With r2SCAN+rVV10, we obtain for PtP2S6 (R3) a phonon cutoff frequency of 597 1/cm, a maximum longitudinal phonon frequency at the Gamma point of 597 1/cm, a mean phonon frequency of 282 1/cm, a Debye temperature θ_D from the average phonon frequency of 542 K, a max. phononic bandgap width of 102 1/cm and an E_ZPE of 52.5 meV/atom. With r2SCAN+U, we obtain for NaCoPO4 (#14) a phonon cutoff frequency of 1150 1/cm, a maximum longitudinal phonon frequency at the Gamma point of 1148 1/cm, a mean phonon frequency of 436 1/cm, a Debye temperature θ_D from the average phonon frequency of 837 K, a max. phononic bandgap width of 289 1/cm and an E_ZPE of 81.1 meV/atom. With r2SCAN+U, we obtain for MgCrF6 (#148) a phonon cutoff frequency of 724 1/cm, a maximum longitudinal phonon frequency at the Gamma point of 724 1/cm, a mean phonon frequency of 326 1/cm, a Debye temperature θ_D from the average phonon frequency of 625 K, a max. phononic bandgap width of 22 1/cm and an E_ZPE of 60.6 meV/atom. With r2SCAN+U, we obtain for Ca2FeNbO6 (P21/c) a phonon cutoff frequency of 791 1/cm, a mean phonon frequency of 337 1/cm, a Debye temperature θ_D from the average phonon frequency of 646 K, a max. phononic bandgap width of 140 1/cm, an E_ZPE of 62.6 meV/atom and a gravimetric heat capacity at constant volume (298 K) of 0.606 J g⁻¹ K⁻¹. Calculations on Ba2ZnHfS5 (#36) with r2SCAN+rVV10 yield a phonon cutoff frequency of 353 1/cm, a maximum longitudinal phonon frequency at the Gamma point of 352 1/cm, a mean phonon frequency of 177 1/cm, a Debye temperature θ_D from the average phonon frequency of 339 K, a max. phononic bandgap width of 0 1/cm and an E_ZPE of 32.9 meV/atom. With r2SCAN+rVV10, we obtain for K6MnTe4 (#186) a phonon cutoff frequency of 189 1/cm, a maximum longitudinal phonon frequency at the Gamma point of 188 1/cm, a mean phonon frequency of 99 1/cm, a Debye temperature θ_D from the average phonon frequency of 189 K, a max. phononic bandgap width of 9 1/cm and an E_ZPE of 18.4 meV/atom. With r2SCAN+U, we obtain for Ni2VO3(PO4) (#8) a phonon cutoff frequency of 1175 1/cm, a maximum longitudinal phonon frequency at the Gamma point of 1175 1/cm, a mean phonon frequency of 440 1/cm, a Debye temperature θ_D from the average phonon frequency of 845 K, a max. phononic bandgap width of 132 1/cm and an E_ZPE of 81.9 meV/atom. Calculations on Al2Ge2O7 (#15) with r²SCAN yield a phonon cutoff frequency of 1037 1/cm, a maximum longitudinal phonon frequency at the Gamma point of 1037 1/cm, a mean phonon frequency of 463 1/cm, a Debye temperature θ_D from the average phonon frequency of 888 K, a max. phononic bandgap width of 61 1/cm and an E_ZPE of 86.1 meV/atom. Calculations on CaSi2B2O8 (#2) with r²SCAN yield a phonon cutoff frequency of 1265 1/cm, a maximum longitudinal phonon frequency at the Gamma point of 1264 1/cm, a mean phonon frequency of 579 1/cm, a Debye temperature θ_D from the average phonon frequency of 1111 K, a max. phononic bandgap width of 10 1/cm and an E_ZPE of 107.7 meV/atom. In experiments on CaSi2B2O8 (Pnma), the Debye temperature is 723 K (single crystal, from elastic constants, mean sound speed from measured single-crystal elastic constants). Calculations on hexagonal La2O3 (P-3m1) with r²SCAN yield a phonon cutoff frequency of 558 1/cm, a maximum longitudinal phonon frequency at the Gamma point of 558 1/cm, a mean phonon frequency of 253 1/cm, a Debye temperature θ_D from the average phonon frequency of 485 K, a max. phononic bandgap width of 0 1/cm and an E_ZPE of 47.0 meV/atom. In the lab, it shows a Debye temperature of 433 K. Calculations on beta-BeI2 with r2SCAN+rVV10 yield a phonon cutoff frequency of 498 1/cm, a mean phonon frequency of 196 1/cm, a Debye temperature θ_D from the average phonon frequency of 375 K, a max. phononic bandgap width of 227 1/cm, an E_ZPE of 36.4 meV/atom and a gravimetric heat capacity at constant volume (298 K) of 0.254 J g⁻¹ K⁻¹. With r²SCAN, we obtain for KCd(CO3)F (#188) a phonon cutoff frequency of 1526 1/cm, a maximum longitudinal phonon frequency at the Gamma point of 1526 1/cm, a mean phonon frequency of 419 1/cm, a Debye temperature θ_D from the average phonon frequency of 804 K, a max. phononic bandgap width of 352 1/cm and an E_ZPE of 78.0 meV/atom. With r²SCAN, we obtain for Ba2BN2Cl (#214) a phonon cutoff frequency of 1745 1/cm and a maximum longitudinal phonon frequency at the Gamma point of 1745 1/cm. Calculations on CaCu2GaF8 (#12) with r²SCAN (remark: has imaginary modes; may be too low, without LO-TO splitting) yield a phonon cutoff frequency of 550 1/cm. Calculations on Co2P3O10 (#15) with r2SCAN+U (remark: has imaginary modes; may be too low, without LO-TO splitting) yield a phonon cutoff frequency of 1173 1/cm. With r²SCAN, we obtain for Cu2GeO3 (Cc) a phonon cutoff frequency of 789 1/cm, a maximum longitudinal phonon frequency at the Gamma point of 789 1/cm, a mean phonon frequency of 314 1/cm, a Debye temperature θ_D from the average phonon frequency of 602 K, a max. phononic bandgap width of 142 1/cm and an E_ZPE of 58.4 meV/atom.